Simulation summary

CoMnO3 (space group R-3) was studied in r²SCAN+rVV10, where its magnetic moment equals 0.0 μB/atom. Experimentally, it has a saturation moment per atom of 0.14 μB (ilmenite, approximate, per formula unit).
Al₂SbAs (space group P4̄m2) was studied in DFT (PBEsol), where its hole mass (harmonic mean over directions) equals 0.175 m_e, its shear modulus (Hill average) equals 32.82 GPa, its Young's modulus (Hill average) equals 82.96 GPa, its elastic constant C11 equals 108.8 GPa and its elastic constant C12 equals 23.91 GPa.
RhGa₃ intermetallic (space group Pm3̄m) was studied in DFT (r2SCAN), where its volume equals 15 Å³/atom. In the lab, RhGa3 (Cmc21) shows a volume of 15.56 Å³/atom (diffraction).
Within r²SCAN+rVV10, ThTiGeO6 (space group Cm) is found to have a volume of 13 Å³/atom.
Within DFT (r2SCAN), LuY(BO₃)₂ (space group R3̄) is found to have an electronic permittivity by r2SCAN of 3.22.
Within PBE0, BaMg(CO₃)₂ (space group R3̄c) is found to have a formation energy of -2.3 eV/atom. Experimentally, BaMg(CO3)2 (R-3c) has a formation enthalpy of -2351 kJ/mol (298.15 K, temperature dependence of the solubility product).
Within optB88-vdW, GaBP2 (space group P-4m2) (-0.5% biaxial strain in the (001) plane) is found to have a volume of 16 Å³/atom.
Within r²SCAN+rVV10, BaCdBi intermetallic (space group P6̄m2) (remark: the magnetic order is undecided) is found to have a magnetic moment of 0.1 μB/atom.
Rb₅I₃BrCl (space group R3m) was studied in r²SCAN+rVV10, where its formation energy equals -1.9 eV/atom.
Within DFT (r2SCAN), Li₃TlTe₂Se (space group P4/mmm) is found to have a bulk modulus of 31 GPa.
Within GLLB-SC, the hafnium zirconium oxide Hf₃ZrO₈ (space group P4̄2m) (under biaxial strain of +1% in the (001) plane) (remark: doubtful) is found to have a hole mass (harmonic mean over directions) of 1.951 m_e.
the cesium cobalt oxide Cs₂CoO₃ (space group Cmcm) (pH: 14) was studied in a Pourbaix diagram (r²SCAN+U, with tabulated energies of ions and oxides), where its driving force to decompose in water at pH 14 and 1.6 V equals 0.41 eV per atom, its share of its atoms other than O and H that dissolve or leave as gas at pH 14 and 1.6 V equals 67 % and its volume of the solids with oxygen that it turns into at pH 14 and 1.6 V, over its own equals 0.2.
The (001) facet of β-BeO (thickness t = 8.1 Å) was studied in DFT (r2SCAN), where its surface ionization energy equals 7.3 eV.
Co₃BN₃ (space group P4/mmm) was studied in rVV10 (remark: not the ground state), where its computed band gap equals 0.0 eV.
Within DFT (PBEsol), chalcopyrite AgInTe₂ is found to have a lattice constant a of 6.431 Å, a lattice constant c of 12.77 Å, a density of 6.010 g/cm³, a mean distance to the nearest neighbour of 2.762 Å and a mean distance from In to its 4 nearest neighbours of 2.812 Å. As measured, AgInTe2 (I-42d) has a = 6.42, c = 12.59 Å (chalcopyrite, 298 K) and a density of 6.05 g/cm³ (chalcopyrite, 298 K).
Fe₂Se₃S (space group Pm) (compare: mixture) was studied in BEEF-vdW against the same mixture, where its energy in BEEF-vdW above the mixture of its competing phases equals 20 meV per atom.
Within DFT (r2SCAN), the barium platinum fluoride BaPtF₅ (space group P1̄) is found to have a volume of 16 Å³/atom.
A two-dimensional structure of ScSbSe₂Te (space group R3m) (2-layer-thick film) was studied in SevenNet-l3i5+D3(BJ) (machine-learned potential), where its cleavage energy equals 0.4 J/m2.
the praseodymium actinium iodide PrAcI₆ (space group P6̄) was studied in r²SCAN+rVV10, where its formation energy equals -1.7 eV/atom.
Within DFT (PBEsol), HfNiSi (space group F-43m) is found to have an elastic constant C44 of 94.76 GPa, a Poisson's ratio (Hill average) of 0.262, a longitudinal speed of sound in a polycrystal of 5.598 km/s, a transverse speed of sound in a polycrystal of 3.179 km/s and an elastic Debye temperature of 421.1 K.
LuH2 (space group Fm-3m) (on the lattice of LaH2) was studied in DFT (PBE), where its density of states within about 0.2 eV of the Fermi level equals 0.255 states/eV per atom, its mean Fermi velocity equals 6.163 10⁵ m/s, its shear modulus (Hill average) equals 21.93 GPa, its Young's modulus (Hill average) equals 44.83 GPa, its elastic constant C11 equals 52.38 GPa and its elastic constant C12 equals -2.74 GPa.
A two-dimensional structure of MoSSe was studied in DFT (PBEsol), where its lowest optical phonon at the zone centre (negative if imaginary) equals 207.1 cm⁻¹.
Within DFT (r2SCAN), inverse spinel Zn₂SnO₄ (space group Imma) is found to have a formation energy of -1.7 eV/atom.
Within DFT (r2SCAN), the zirconium tin telluride ZrSnTe (space group P4/nmm) is found to have a density of 7.61 g/cm³, an energy above competing phases of -31 meV/atom, a cohesive energy of 4.52 eV/atom and a states at Fermi level of 0.22 per eV per atom. Experimentally, it has a density of 7.826 g/cm³ (tetragonal, calculated from X-ray cell).
Within DFT (r2SCAN), the beryllium tungsten nitride BeWN₂ (space group P6₃mc) is found to have a density of 10.35 g/cm³, an energy above competing phases of -92 meV/atom and a cohesive energy of 6.25 eV/atom.
Within DFT (r2SCAN), MS2-LiB is found to have a volume of 11 Å³/atom.
the potassium lithium manganese sulfide K₂Li₄Mn₃S₆ (space group Cmm2) was studied in DFT (r2SCAN), where its computed least direct gap equals 2.19 eV.
Within DFT (PBE), the (111) facet of CsCl-type LaTl is found to have a surface energy of 0.8 J/m2.
Within DFT (r2SCAN), the iron platinum fluoride FePtF₆ (space group P1̄) is found to have a density of 5.91 g/cm³, an energy above competing phases of 36 meV/atom and a cohesive energy of 3.90 eV/atom.
Within DFT (PBEsol), PtGeO₃ (space group Cc) is found to have a shortest distance between two atoms of 1.896 Å.
Within hybrid DFT (HSE06), Rb₃Ta₃O₆(BO₃)₂ (space group P6̄2m) is found to have a computed least direct gap of 4.37 eV.
Within EAM (force field), TiCuAl2 (space group P4/mmm) (remark: doubtful: it relaxed to a cell whose proportions differ from the given one's by over 8%) is found to have a lowest optical phonon at the zone centre (negative if imaginary) of 138.4 cm⁻¹.